Q: What does DFT-r2SCAN give for orthorhombic rubidium perchlorate?
A: The formation energy from the elements is -0.7 eV/atom.
Measurements on it find a formation enthalpy of -103.87 kcal/mol (298 K).

Q: What does DFT-HSE06 give for Cs2AuAs (cesium gold arsenide) [P3121, trigonal]?
A: The calculated direct gap Eg^dir is 1.44 eV.

Q: What does DD-r2SCANH with spin-orbit coupling give for I-copper tungsten selenide?
A: The calculated energy gap is 2.2 eV.

Q: What does DFT-PBEsol give for the (11-20) face of Mo3CrN4 (molybdenum chromium nitride) [P-6m2, hexagonal] (7.0 Å film) (remark: doubtful)?
A: The work function is 4.3 eV.

Task: estimate the DFT-r2SCAN result for Mn3Fe2B2 (manganese iron boride) [Amm2, orthorhombic].
Answer: formation energy from the elements -0.2 eV/atom

Q: What does r2SCAN+D4 give for lutetium oxychloride (LuOCl) [Pmmn, orthorhombic]?
A: The theoretical density is 6.01 g/cm3 and the energy relative to competing phases is 63 meV per atom.

Task: estimate the revPBE result for AuInO2 (gold indium oxide) [P63/mmc, hexagonal].
Answer: calculated energy gap 0.0 eV

Task: estimate the WC result for R-Nb2O5 [C2/m] (-1% biaxial strain in the (001) plane) (remark: doubtful: the result may owe much to the strain of another method's geometry).
Answer: calculated energy gap 2.5 eV
As measured, unstrained Nb2O5 (amorphous) has a band gap of 3.4 eV.

Task: estimate the r2SCAN+D4 result for cadmium sulphate (CdSO4) [Cmcm, orthorhombic].
Answer: lowest optical phonon frequency 31 1/cm, wavenumber of the highest vibrational mode at the Brillouin zone center with TO–LO splitting 1253 1/cm, total width of the hyperbolic bands 459 1/cm and frequency of the softest polar mode 31 1/cm

Task: estimate the revPBE result for L12 NbIr3.
Answer: DOS near EF (about ±0.2 eV) 0.412 states/eV per atom and average vF 5.898 10⁵ m/s

Q: What does DFT-r2SCAN give for Ti4BNS2 [P-3m1, trigonal]?
A: The calculated energy gap is 0.0 eV.

Task: estimate the r2SCAN+U result for FeCrVO7 (iron chromium vanadium oxide) [P-1, triclinic].
Answer: theoretical density 3.27 g/cm3

Q: What does r2SCAN+U give for Mn9O8Br2 [P-4m2, tetragonal]?
A: The theoretical density is 4.40 g/cm3 and the energy relative to competing phases is 45 meV per atom.

Task: estimate the r2SCAN+rVV10 result for LiNbO3-type zinc metastannate [R3c, rhombohedral].
Answer: theoretical density 6.90 g/cm3, energy relative to competing phases 22 meV per atom and cohesion energy 4.52 eV/atom

Task: estimate the r2SCAN+U result for NiCoMoO6 (nickel cobalt molybdenum oxide) [P312, trigonal].
Answer: site magnetic moment (max.) 1.68 μ_B, μ_0M_s 0.38 T and energy by which FM order is favored over the best competing order 6 meV per magnetic atom

Q: What does DFT-HSE06 give for Ba2Ag2O (barium silver oxide) [Ibam, orthorhombic]?
A: The calculated energy gap is 0.0 eV.

Task: estimate the r2SCAN+rVV10 result for KPdBr4F [P4/mcc, tetragonal].
Answer: net magnetization 0.1 Bohr magnetons per atom

Task: estimate the r2SCAN+rVV10 result for LaScOSe2 [P21/m].
Answer: formation energy from the elements -2.8 eV/atom

Q: What does rev-vdW-DF2 give for CdO [P4/nmm]?
A: The lowest optical-branch frequency at the BZ center (negative for an imaginary mode) is -220.6 1/cm.

Task: estimate the DFT-PBEsol result for Pt2Al3 [P-3m1].
Answer: theoretical density 9.860 g/cm3, average distance from each atom to its closest neighbor 2.512 angstrom, a-axis length 4.206 angstrom, lattice parameter c 5.178 angstrom and first-shell ⟨d⟩ at the Al site 2.748 angstrom
Measurements on it find a = 4.209 Å (hexagonal). Measurements on Pt2Al3 (phase not stated) find a density of 9.862 g/cm³ (phase stable below 1794 K, X-ray).

Task: estimate the r2SCAN+rVV10, for the best-conducting or the mean polarisation result for Na8PdBi7Sb2 (sodium palladium bismuth antimonide) [Pmma, orthorhombic] (wavelength: 633, thickness: 10).
Answer: energy of the lowest-lying plasmon mode for the most conducting or the mean polarization 3.67 eV

Task: estimate the DFT-r2SCAN result for Sm4Fe3PdO12 (samarium iron palladium oxide) [P21/c, monoclinic].
Answer: maximal altermagnetic spin-splitting energy 0.45 eV, mean altermagnetic spin-splitting energy ⟨ΔE⟩ 0.157 eV and energy by which the lowest altermagnetic ordering is favored over its best non-AM competitor 15.1 meV per magnetic atom

Task: estimate the DFT-HSE06 result for alpha-gallium(III) nitride.
Answer: calculated direct gap Eg^dir 3.20 eV
In the lab, GaN (P63mc) shows a band gap of 3.4 eV (wurtzite, optical).

Task: estimate the DFT-r2SCAN result for NiAs-type PtSb.
Answer: volume per atom 21 Å^3/atom
Experiment gives it a volume of 20.20 Å³/atom (diffraction).